Computed values

Na2PtH6 (Fm-3m), Ag on Na's site by r2SCAN with HSE06 band edges → (+1/0) level relative to the valence band maximum 1.23 eV, (+1/0) level's depth below the conduction band minimum 3.37 eV
La-Sc-Ga compound La4ScGa5 (P4/mmm) by r²SCAN → 11 component of the elastic stiffness tensor in Voigt notation 82.3 GPa, 12 component of the elastic stiffness tensor in Voigt notation 48.1 GPa, 13 component of the elastic stiffness tensor in Voigt notation 48.5 GPa, 33 component of the elastic stiffness tensor in Voigt notation 89.2 GPa, 44 component of the elastic stiffness tensor in Voigt notation 41.0 GPa, 66 component of the elastic stiffness tensor in Voigt notation 51.7 GPa
amorphous Ge38In9Se53 by r2SCAN+rVV10 (remark: a learned potential made the glass) → mean Z*_Ge 2.21 e, mean Z*_In 3.34 e, mean Z*_Se -2.17 e
cesium oxide (CsO) (Cmce), +0.75% uniaxial strain along [010] by r²SCAN → cell volume per atom 26.3 Å^3/atom [expt.: unstrained CsO (Immm): volume = 26.11 Å³/atom (diffraction)]
SrCa2V2O8 (R-3) by r²SCAN → B0 99 GPa
Ni-Rh-Al compound Ni4RhAl5 (P4/mmm) by r²SCAN → NN Ni–Al separation 2.48 Å, NN Rh–Al separation 2.56 Å
cadmium zinc oxide (Cd2Zn5O7) (R3m) by HISS → theoretical lowest direct band-gap energy E_dir 2.063 eV
V-Pd-Pt compound V2Pd2Pt (Cmmm) by r²SCAN → principal EFG component Vzz at the V site 1.15 ×10²¹ V/m², asymmetry parameter of the electric field gradient at V 0.03, magnitude of e²qQ/h at the V site 1.45 MHz, highest NQR transition frequency for V 0.310 MHz, principal EFG component Vzz at the Pd site 5.54 ×10²¹ V/m², asymmetry parameter of the electric field gradient at Pd 0.35
Ag-Zn-Al compound Ag2Zn3Al2 (C2/m) by r²SCAN → principal EFG component Vzz at the Ag site -4.11 ×10²¹ V/m², asymmetry parameter of the electric field gradient at Ag 0.07, principal EFG component Vzz at the Al site -1.17 ×10²¹ V/m², asymmetry parameter of the electric field gradient at Al 0.59, magnitude of e²qQ/h at the Al site 4.14 MHz, highest NQR transition frequency for Al 1.17 MHz
potassium sodium ruthenium fluoride (KNaRuF6) (P-31c) by r²SCAN → electron mass m* in the basal (ab) plane 34 m_0
Ti-Rh-Zn compound TiRh5Zn4 (P4/mmm) by r²SCAN → plasma frequency 4.98 eV, square root of the mean-square Fermi velocity 5.87 ×10⁵ m/s, ρλ 12.0 ×10⁻¹⁶ Ω m², minimum plasma frequency 4.23 eV, maximum plasma frequency 5.32 eV, best-axis ρλ 10.7 ×10⁻¹⁶ Ω m²
In0.625Al0.375As/AlAs0.5Sb0.5 on InP(001) by HSE06 + spin-orbit coupling → conduction band step from In0.625Al0.375As to AlAs0.5Sb0.5 0.573 eV, valence band step from AlAs0.5Sb0.5 to In0.625Al0.375As -0.156 eV, theoretical energy gap of In0.625Al0.375As 1.149 eV, theoretical energy gap of AlAs0.5Sb0.5 1.566 eV
manganese scandium oxide (MnSc6O12) (R-3) by r2SCAN+U → mean atoms-in-molecules (AIM) charge on Mn 2.04 e, mean atoms-in-molecules (AIM) charge on Sc 2.11 e, mean atoms-in-molecules (AIM) charge on O -1.22 e
Immm V3B4(112) on R-3m Bi2Se3(0001) by r2SCAN+rVV10 → closest atomic contact across the interface 2.00 Å, interface dipole potential -0.161 eV
SnPO4 (P21/c) by r²SCAN → 44 component of the elastic stiffness tensor in Voigt notation 57.2 GPa, 55 component of the elastic stiffness tensor in Voigt notation 42.1 GPa, 66 component of the elastic stiffness tensor in Voigt notation 49.9 GPa, 15 component of the elastic stiffness tensor in Voigt notation 15.3 GPa, 25 component of the elastic stiffness tensor in Voigt notation 17.5 GPa, 35 component of the elastic stiffness tensor in Voigt notation 23.4 GPa
CaTi(PO4)2 (C2/m), valence-band holes by HSE06 + spin-orbit coupling → peak thermoelectric power factor per relaxation time at 300 K 16 ×10¹⁰ W/(m K² s), peak thermoelectric power factor per relaxation time at 600 K 26 ×10¹⁰ W/(m K² s), peak thermoelectric power factor per relaxation time at 900 K 31 ×10¹⁰ W/(m K² s)
Ta-Au compound TaAu (Cmcm), on the lattice of TaPt by HSE → theoretical band gap 0.00 eV
neodymium iridium germanide (NdIr2Ge2) (P4/nmm) by r²SCAN → heat of formation -0.85 eV per atom
SrNi2In2 (I4/mmm) by r²SCAN → D(E) averaged from about 0.2 eV below to about 0.2 eV above EF 0.670 states/eV per atom, polarization-averaged intraband plasma energy 5.206 eV, Drude plasma frequency for light polarized in the basal plane 5.376 eV, c-axis unscreened plasma energy 4.848 eV, orientationally averaged ρλ figure of merit 11.26 10⁻¹⁶ Ω m², bulk resistivity × MFP, basal plane 10.45 10⁻¹⁶ Ω m²
bismuth zinc fluoride (Bi2ZnF12) (P-1) by r2SCAN+rVV10 → mean atoms-in-molecules (AIM) charge on Bi 3.01 e, mean atoms-in-molecules (AIM) charge on Zn 1.58 e, mean atoms-in-molecules (AIM) charge on F -0.63 e
Ba6SrZr(BO3)6 (R-3), H at an interstitial site by r2SCAN with HSE06 band edges → (+1/-1) level relative to the valence band maximum 3.44 eV, (+1/-1) level's depth below the conduction band minimum 2.43 eV
Mo-Pd-Cu compound MoPd9Cu2 (P4/mmm) by r²SCAN → reflectivity at 450 nm 66 %, reflectivity at 550 nm 65 %, reflectivity at 633 nm 68 %, reflectivity at 650 nm 68 %
R-3m PtTe(0001) on R-3m Bi3Se4(0001) by r2SCAN+rVV10 → ideal work of separation (W_sep) 0.31 J/m^2, closest atomic contact across the interface 3.44 Å, contact potential difference Φ(PtTe) − Φ(Bi3Se4) -0.03 eV
rubidium lithium arsenide (Rb2LiAs) (Cmcm) by HSE → theoretical minimum direct band gap 1.37 eV, theoretical Eg^SOC 1.28 eV
zinc sulfide (ZnS) (P63mc), +1.2% uniaxial strain along [11-20] by r²SCAN → strain energy 0.815 meV per atom, axial stress under uniaxial loading (tensile positive) 1.231 GPa
cesium chromium selenide (CsCr3Se3) (P63/m) by r²SCAN → distance to the convex hull 0.0 meV per atom, cohesive energy per atom 3.55 eV per atom, density 4.77 g/cm³
La-Ir-Zn compound La27Ir17Zn (P1) by r²SCAN (remark: the magnetic order is undecided) → largest local moment 0.03 μ_B, saturation magnetization 0.02 T, abs(P(EF)) 8 %
Hf-Zr-Zn compound HfZr3Zn4 (Im-3m) by DFT-LDA → heat of formation -0.29 eV per atom
magnesium molybdenum nitride (MgMoN2) (R-3m), on the lattice of MgTiN2 by r²SCAN → theoretical band gap 0.00 eV
bixbyite In2O3, F on the O site complexed with F on the O site by HSE (remark: shallow levels aren't counted) → only thermodynamically stable charge state 2 e
Sc-Mg-Ag compound ScMg3Ag (C2/m) by r²SCAN → hyperbolic bandwidth 0.00 eV, mean imaginary part of the interband dielectric function from 800 to 2500 nm 45
magnesium nickel gallium oxide (Mg2NiGaO6) (R3), -0.5% biaxial strain in the (0001) plane by GAM → magnetization M 0.10 μB per atom